Q: What does PBEsol give for rhombohedral Y2MnAl3 in R-3m, rhombohedral?
A: The elastic shear modulus is 61.6 GPa and the Young modulus is 147 GPa.

Task: estimate the r²SCAN result for AgGaSn in Imm2.
Answer: mean net atomic charge of Ag from Bader analysis -0.23 e, mean net atomic charge of Ga from Bader analysis 0.07 e and mean net atomic charge of Sn from Bader analysis 0.16 e

Task: estimate the r2SCAN+rVV10 result for P63/mmc Ru(0001) on I4/mmm Ba4As2O(110) (remark: this method failed a lab check: work of separation).
Answer: interfacial work of separation 1.40 J/m²

Q: What does HSE06 give for monoclinic barium sulfite (BaSO3) in Pm, monoclinic?
A: The computed VBM–CBM gap is 6.00 eV.

Q: What does r2SCAN+U give for trigonal nickel tantalate (NiTa2O6) in P321, trigonal (T/K = 600)?
A: The frequency below which phonons contribute 50% of κ_L is 54 cm^-1 and the frequency below which phonons contribute 90% of κ_L is 150 cm^-1.

Task: estimate the r²SCAN result for monoclinic CeY3S6 in P21/m, monoclinic.
Answer: elastic tensor component C46 2.1 GPa

Q: What does r²SCAN give for orthorhombic Cu5Al3 in Cmmm, orthorhombic?
A: The interband ε_2 at 3 eV is 17 and the interband ε_2 at 5 eV is 6.0.

Task: estimate the LDA result for Al3Ga3S6TeSe2 in Cm.
Answer: computed VBM–CBM gap 0.50 eV

Q: What does MGGAC give for hexagonal NaFeH3 in P63/mmc, hexagonal (magnetic configuration: parallel)?
A: The computed VBM–CBM gap is 0.00 eV.

Q: What does r²SCAN give for pseudo-orthorhombic CAS2?
A: The strongest IR peak position is 951 cm^-1, the intensity of the strongest IR band is 1288 km/mol, the sum of IR intensities is 8708 km/mol and the frequency of the highest polar LO mode is 1162 cm^-1.

Task: estimate the r²SCAN result for orthorhombic La4Ni2C5 in Pmm2, orthorhombic.
Answer: N_5d(E_F) of La in states/(eV·La atom) 0.71, N_4f(E_F) of La in states/(eV·La atom) 0.062, N_3d(E_F) of Ni in states/(eV·Ni atom) 0.25 and N_2p(E_F) of C in states/(eV·C atom) 0.21

Q: What does r2SCAN+U+rVV10 give for trigonal NpVI6 in P-31m, trigonal?
A: The mean net atomic charge of Np from Bader analysis is 1.85 e, the mean net atomic charge of V from Bader analysis is 1.24 e and the mean net atomic charge of I from Bader analysis is -0.51 e.

Task: estimate the HSE06 result for a neutral W-on-Mo antisite in cubic WMo3 in Pm-3n, cubic (supercell of 32 atoms).
Answer: D(E) averaged from about 0.4 eV below to about 0.4 eV above E_F 0.397 states/eV per atom

Q: What does revPBE give for cubic perovskite europium titanate?
A: The C33 is 303 GPa, the C44 is 90.8 GPa and the C66 is 90.8 GPa.
Measurements on EuTiO3 (Pm-3m) find a C44 of 116.3 GPa (cubic perovskite, single crystal, 288 K, resonant ultrasound spectroscopy).

Q: What does r2SCAN with HSE06 band edges give for O vacancy in Ga2GeO5 in Pnnm (site 4g at 0.07 0.14 0, in the growth that favours it most) (remark: further charges may be stable; The perfect crystal gains by a distortion that a defect or a carrier set off in another calculation, so it is probably unstable at 0 K, and these numbers are for the undistorted form)?
A: The defect formation energy of the +2 charge state for E_F at the valence band edge is -4.11 eV, the defect formation energy of the +1 charge state for E_F at the valence band edge is -0.76 eV and the defect formation energy of the 0 charge state for E_F at the valence band edge is 2.40 eV.

Task: estimate the the study of a defect (r2SCAN, against HSE06's band edges) result for a P-for-Mo substitution in orthorhombic yttrium molybdate in Pbcn, orthorhombic.
Answer: E_form (mid-gap Fermi level, growth conditions favoring the defect) 1.80 eV

Q: What does r²SCAN give for La3Pd2Ag3 in Cmcm?
A: The N_5d(E_F) of La in states/(eV·La atom) is 0.85, the N_4f(E_F) of La in states/(eV·La atom) is 0.089, the N_4d(E_F) of Pd in states/(eV·Pd atom) is 0.10 and the N_4d(E_F) of Ag in states/(eV·Ag atom) is 0.035.

Task: estimate the HSE06 result for monoclinic Mn2CdHgS3Se in Pm, monoclinic (in the unit cell of Zn2CdHgS3Se).
Answer: computed VBM–CBM gap 1.37 eV

Task: estimate the r²SCAN result for Y4InSi in P21/m.
Answer: free-carrier plasma frequency 1.57 eV, rms electron group velocity at E_F 2.14 ×10⁵ m/s, electrical resistivity times electron MFP 47.5 ×10⁻¹⁶ Ω m², ω_p,min 1.24 eV, ω_p,max 1.75 eV and ρ_0λ along the best axis 40.0 ×10⁻¹⁶ Ω m²

Task: estimate the HSE06 result for P substituting for S (site 2 of 4) in Mg2Cd3S4Se in Imm2 (1 in 20).
Answer: substitutional energy 2.78 eV

Q: What does r2SCAN + spin-orbit coupling give for MnV2TeO7 in P-1?
A: The spin-only magnetisation is 0.56 T.

Q: What does r2SCAN+U+rVV10 shifted to the HSE06 gap give for trigonal CsNpVCl6 in P312, trigonal?
A: The direct absorption onset at α = 1 μm⁻¹ is 4.48 eV, the computed offset of the absorption onset above the band gap is 0.70 eV, the direct absorption onset at α = 10 μm⁻¹ is 5.07 eV, the direct contribution to the absorption coefficient at 589 nm is 0.00 per μm and the ideal solar cell efficiency η (thickness L = 0.5 μm, direct absorption) is 0.0 %.

Task: estimate the r2SCAN+rVV10 result for orthorhombic NiC6N2H4Br2 in Pmc21, orthorhombic.
Answer: mean net atomic charge of Ni from Bader analysis 1.10 e, mean net atomic charge of C from Bader analysis 0.36 e, mean net atomic charge of N from Bader analysis -1.32 e, mean net atomic charge of H from Bader analysis 0.12 e and mean net atomic charge of Br from Bader analysis -0.57 e

Task: estimate the r²SCAN result for rhombohedral NbTaCo3Ir in R3m, rhombohedral (remark: doubtful).
Answer: lowest ω_opt(Γ) (< 0 if imaginary) 91.39 cm^-1